cubic yttrium(III) phosphide (YP) (Fm3̄m) was studied in SevenNet-0 (machine-learned potential) (remark: without LO-TO splitting), where its ω_max(Γ) equals 230 cm-1.

cubic LaAg (Pm3̄m) was studied in GGA-PBEsol (remark: without LO-TO splitting), where its ω_max(Γ) equals 103 cm-1.

Within SevenNet-0 (machine-learned potential), NiMo (P-6m2) (remark: without LO-TO splitting) is found to have an ω_max(Γ) of 226 cm-1.

B32 LiCd was studied in GGA-PBEsol (remark: without LO-TO splitting), where its ω_max(Γ) equals 335 cm-1.

CaCl2 (Fm-3m) was studied in GGA-PBEsol (remark: without LO-TO splitting), where its ω_max(Γ) equals 194 cm-1.

rhombohedral Li₃InTe₂I₂ (R3̄m) was studied in r2SCAN+rVV10 (remark: without LO-TO splitting), where its ω_max(Γ) equals 308 cm-1.

rhombohedral MgZnSe₂ (R3m) was studied in GGA-PBEsol (remark: without LO-TO splitting), where its ω_max(Γ) equals 293 cm-1.

tetragonal CsZnPS₄ (I4̄) was studied in GGA-PBEsol (remark: without LO-TO splitting), where its ω_max(Γ) equals 500 cm-1.

scheelite-type barium molybdate(VI) (I4₁/a) was studied in PET-OMAD-S (machine-learned potential) (remark: without LO-TO splitting), where its ω_max(Γ) equals 877 cm-1. When it is measured, the highest zone-centre phonon is 892 cm⁻¹ (spontaneous Raman).

Within MACE-MPA-0 (machine-learned potential), cubic Cu₃OI (Pm3̄m) (remark: without LO-TO splitting) is found to have an ω_max(Γ) of 152 cm-1.

Within r2SCAN+rVV10, orthorhombic LiBe₂F₅ (Ccc2) (remark: without LO-TO splitting) is found to have an ω_max(Γ) of 938 cm-1.

Within GGA-PBE, MgGeN2 (R-3m) (remark: without LO-TO splitting) is found to have an ω_max(Γ) of 653 cm-1.

Within GGA-PBEsol, tetragonal BaLa₂BeO₅ (I4/mcm) (remark: without LO-TO splitting) is found to have an ω_max(Γ) of 633 cm-1.

orthorhombic K₂PdTe (Cmcm) was studied in r2SCAN+rVV10 (remark: without LO-TO splitting), where its ω_max(Γ) equals 195 cm-1.

δ′-niobium(III) nitride (P6₃/mmc) (biaxially strained by +2% in the (0001) plane, cell otherwise fixed) was studied in SevenNet-0 (machine-learned potential) (remark: without LO-TO splitting), where its ω_max(Γ) equals 445 cm-1.

alpha-GeTe (R3m) (-2% biaxial strain in the (0001) plane) was studied in GGA-PBE (remark: without LO-TO splitting), where its ω_max(Γ) equals 147 cm-1. When unstrained GeTe (rhombohedral ferroelectric, R3m) is measured, the highest zone-centre phonon is 127 cm⁻¹ (Raman scattering).

Within GGA-PBEsol, monoclinic Cs₂YAcS₄ (P2/m) (remark: without LO-TO splitting) is found to have an ω_max(Γ) of 258 cm-1.

hexagonal HfNbN₂ (P6̄m2) was studied in GGA-PBEsol (remark: without LO-TO splitting), where its ω_max(Γ) equals 606 cm-1.

Within r2SCAN+rVV10, rhombohedral Na₃Cu₃P₂ (R3̄m) (remark: without LO-TO splitting) is found to have an ω_max(Γ) of 398 cm-1.

Sc3BPb (Pm-3m) was studied in GGA-PBEsol (remark: without LO-TO splitting), where its ω_max(Γ) equals 485 cm-1.

tetragonal HfTa₂C₃ (I4/mmm) was studied in GGA-PBEsol (remark: without LO-TO splitting), where its ω_max(Γ) equals 653 cm-1.

Li3VO4 (Pmn21) was studied in r²SCAN (remark: without LO-TO splitting), where its ω_max(Γ) equals 852 cm-1. When Li3VO4 (Pmn21) is measured, the highest zone-centre phonon is 884 cm⁻¹ (powder, infrared absorption).

Within MACE-MPA-0 (machine-learned potential), CuAl2-type CuIn₂ (remark: without LO-TO splitting) is found to have an ω_max(Γ) of 152 cm-1.

trigonal TaVN (P3m1) was studied in PET-MAD-S 1.6 (machine-learned potential) (remark: without LO-TO splitting), where its ω_max(Γ) equals 560 cm-1.

thallium indium sulfide-II (R3̄m) was studied in GGA-PBEsol (remark: without LO-TO splitting), where its ω_max(Γ) equals 268 cm-1.

Within r²SCAN, SnSi5 (P3m1) (remark: without LO-TO splitting) is found to have an ω_max(Γ) of 494 cm-1.

Within GGA-PBE, tetragonal Hf₂Li (I4/mmm) (remark: without LO-TO splitting) is found to have an ω_max(Γ) of 367 cm-1.

rock-salt sodium bromide (external pressure of 1 GPa) was studied in PBEsol+D3(BJ) (remark: without LO-TO splitting), where its ω_max(Γ) equals 172 cm-1. Experiment gives NaBr (Fm-3m) a highest zone-centre phonon of 135 cm⁻¹ (film, far-infrared transmission).

Within r2SCAN+rVV10, orthorhombic BaMgHF₃ (Cmc2₁) (remark: without LO-TO splitting) is found to have an ω_max(Γ) of 1261 cm-1.

orthorhombic barium yttrium oxide (BaY₂O₄) (Pnma) was studied in r²SCAN (remark: without LO-TO splitting), where its ω_max(Γ) equals 574 cm-1.

Within r²SCAN, tetragonal CsKCl₂F₂ (I4mm) (remark: without LO-TO splitting) is found to have an ω_max(Γ) of 416 cm-1.

BeSO4 (I-4) was studied in GGA-PBEsol (remark: without LO-TO splitting), where its ω_max(Γ) equals 1093 cm-1.